DFT results

Sc4RhPt3 (P4/mmm) / r2SCAN / reflectance (λ = 450 nm) 23 % / reflectance (λ = 550 nm) 50 % / reflectance (λ = 633 nm) 65 % / reflectance (λ = 650 nm) 65 %
calcium orthostannate (Pbam), electrons / r2SCAN + spin-orbit coupling / Seebeck coefficient at 900 K and a carrier concentration of 1e+18 cm⁻³ -518 μV K⁻¹ / Seebeck coefficient at 900 K and a carrier concentration of 1e+19 cm⁻³ -322 μV K⁻¹ / Seebeck coefficient at 900 K and a carrier concentration of 1e+20 cm⁻³ -144 μV K⁻¹
hcp ruthenium / GFN1-xTB (tight binding) / atomic volume 14.1 Å^3/atom [expt.: volume 13.55 Å³/atom (diffraction)]
KCuS (Pnma) / r2SCAN+rVV10 / bandgap pressure coefficient α_P -41.2 meV/GPa / calculated V(dE_g/dV) 0.82 eV / calculated direct-gap volume deformation potential a_V 0.69 eV / B 19.8 GPa
Li₂VTeO₆ (Pnn2) / r2SCAN / splitting between the top valence band and the next same-spin band 0.00 eV
NbNi₁₂Ge₃ (P4/mmm) / r2SCAN / atomic volume 11.3 Å^3/atom
CaLu₃AlSiO₉ (P2₁/c) / r2SCAN / crystal density 6.55 g/cc / crystal binding energy relative to isolated atoms 6.83 eV per atom
BaSrZn4 (Imm2) / r2SCAN / bulk modulus B_0 35 GPa